Calculations on IrIn2 (Fddd) with PBEsol, harmonic yield a ratio of the lowest phonon gap's upper edge to its lower (1 if there is no gap) by PBEsol of 1, a zero-point energy by PBEsol of 20.7 meV per atom and a vibrational entropy at 298 K by PBEsol of 129.6 J/(mol K).
Calculations on MoCr2Al (Fm-3m) with PBEsol+DMFT yield an electronic heat capacity coefficient γ of 32.736 mJ/(mol K²).
Calculations on Ir2CuZn3 (Cmmm) with DFT-r2SCAN yield an energy above hull of 12 meV/atom, a cohesive energy of 3.98 eV/atom, a states at Fermi level of 0.16 per eV per atom, an unenhanced Sommerfeld coefficient of 2.22 mJ/(mol K²), a density of 13.45 g/cm³ and a formation energy with spin-orbit coupling of -0.207 eV/atom.
Calculations on TiGeSb (P4/nmm) with DFT-r2SCAN yield an isochoric heat capacity (50 K) of 18.9 J/(mol K), an isochoric heat capacity (100 K) of 46.2 J/(mol K), an isochoric heat capacity (200 K) of 65.4 J/(mol K), an isochoric heat capacity (298 K) of 70.2 J/(mol K), an isochoric heat capacity (600 K) of 73.8 J/(mol K) and an isochoric heat capacity (1000 K) of 74.4 J/(mol K).
Calculations on HfCrN (P4/nmm) with PBEsol+DMFT yield an electronic heat capacity coefficient γ of 5.325 mJ/(mol K²).
With DFT-r2SCAN, we obtain for Ni–La–P amorphous alloy (69 at.% Ni, 25 at.% La and 6 at.% P) (remark: a learned potential made the glass) a vibrational entropy at 300 K of 4.51 k_B per atom and a zero-point energy of 28.2 meV/atom.
With DFT-r2SCAN, we obtain for Sr3Cu2Fe2O5Se2 (I4/mmm) an isochoric heat capacity (50 K) of 90 J/(mol K), an isochoric heat capacity (100 K) of 185 J/(mol K), an isochoric heat capacity (200 K) of 273 J/(mol K), an isochoric heat capacity (298 K) of 308 J/(mol K), an isochoric heat capacity (600 K) of 337 J/(mol K) and an isochoric heat capacity (1000 K) of 344 J/(mol K).
With DFT-r2SCAN, we obtain for In5Sn2 (C2/m) a cohesive energy of 2.58 eV/atom, a states at Fermi level of 0.40 per eV per atom, an unenhanced Sommerfeld coefficient of 6.65 mJ/(mol K²), a density of 7.15 g/cm³ and a formation energy with spin-orbit coupling of 0.064 eV/atom.
Calculations on Cu2Co3O4 (Pca21) with PET-OMat, harmonic, on a structure that the potential relaxed and DFT didn't yield a ratio of the lowest phonon gap's upper edge to its lower (1 if there is no gap) by a learned potential of 1.18, a zero-point energy by a learned potential of 51.9 meV per atom and a vibrational entropy at 298 K by a learned potential of 233.1 J/(mol K).
Calculations on MgAlB4 (Pbam) with DFT-r2SCAN yield an energy above hull of 44 meV/atom, a cohesive energy of 5.15 eV/atom, a states at Fermi level of 0.08 per eV per atom, an unenhanced Sommerfeld coefficient of 1.14 mJ/(mol K²) and a density of 2.81 g/cm³.
Calculations on a (110) film of Zr3Ti2Zn (about 9 Å thick) with PBEsol+DMFT yield an electronic heat capacity coefficient γ of 23.634 mJ/(mol K²).
With DFT-r2SCAN, we obtain for Sr2MnPt2 (Immm) an energy above hull of 15 meV/atom, a cohesive energy of 4.38 eV/atom, a states at Fermi level of 0.47 per eV per atom, an unenhanced Sommerfeld coefficient of 5.60 mJ/(mol K²), a density of 8.59 g/cm³ and a formation energy with spin-orbit coupling of -0.712 eV/atom.
With a learned potential, harmonic, at constant volume, without any electrons' part, on a structure that the potential relaxed and DFT didn't, we obtain for Ca8Cr3RhV4O24 (P-1) a harmonic heat capacity at 298 K by a learned potential of 764 J/(mol K).
Calculations on La2Ni2In (P4/mbm) with DFT-r2SCAN yield an energy above hull of 16 meV/atom, a cohesive energy of 4.35 eV/atom, a states at Fermi level of 0.68 per eV per atom, an unenhanced Sommerfeld coefficient of 8.05 mJ/(mol K²) and a density of 7.51 g/cm³. When it is measured, the Sommerfeld coefficient is 13 mJ/(mol K²) (from 1 to 4 K, from the heat capacity, on single crystals).
Calculations on Nb3N (P-6m2) with PBEsol+DMFT yield an electronic heat capacity coefficient γ of 7.888 mJ/(mol K²).
Calculations on Mn2CuGe (P4/mmm) with DFT-r2SCAN yield an energy above hull of 12 meV/atom, a cohesive energy of 3.70 eV/atom, a states at Fermi level of 0.35 per eV per atom, an unenhanced Sommerfeld coefficient of 3.24 mJ/(mol K²) and a density of 7.46 g/cm³.
With PBEsol+DMFT, we obtain for MgNbFeCo (P4/nmm) (1 + 1 superlattice) an electronic heat capacity coefficient γ of 3.692 mJ/(mol K²).
Calculations on Hf2Cu5Zn5 (Pmmm) with DFT-r2SCAN yield an energy above hull of 28 meV/atom, a cohesive energy of 3.47 eV/atom, a states at Fermi level of 0.30 per eV per atom, an unenhanced Sommerfeld coefficient of 8.4 mJ/(mol K²), a density of 9.80 g/cm³ and a formation energy with spin-orbit coupling of -0.169 eV/atom.
With DFT-r2SCAN, we obtain for Cu2SiSe3 (Cc) a vibrational entropy (50 K) of 27.6 J/(mol K), a vibrational entropy (100 K) of 76.8 J/(mol K), a vibrational entropy (200 K) of 154.8 J/(mol K), a vibrational entropy (298 K) of 208.2 J/(mol K), a vibrational entropy (600 K) of 308.4 J/(mol K) and a vibrational entropy (1000 K) of 384.0 J/(mol K).
With PBEsol+DMFT, we obtain for HfNbC2 (R-3m) (+1% biaxial strain in the (11-20) plane) an electronic heat capacity coefficient γ of 3.292 mJ/(mol K²).
Calculations on 2H-NbS2 (-2% uniaxial strain along [11-20]) with PBEsol+DMFT yield an electronic heat capacity coefficient γ of 7.443 mJ/(mol K²). Measurements on unstrained NbS2 (2H, P63/mmc) find a Sommerfeld coefficient of 18 mJ/(mol K²) (approximate value).
Calculations on Cr3FeCo8 (Cm) with PBEsol+DMFT yield an electronic heat capacity coefficient γ of 45.53 mJ/(mol K²).
Calculations on Co6Pd2Ni (C2/m) with PBEsol+DMFT yield an electronic heat capacity coefficient γ of 170.64 mJ/(mol K²).
Calculations on AgGaO2 (C2/m) with DFT-r2SCAN yield a mean linear thermal expansion coefficient at 300 K of 7.293 10⁻⁶/K, a mean Grüneisen parameter at 300 K of 1.253, a heat capacity at constant pressure at 300 K of 79.76 J/(mol K) and an entropy at 298.15 K of 89.08 J/(mol K).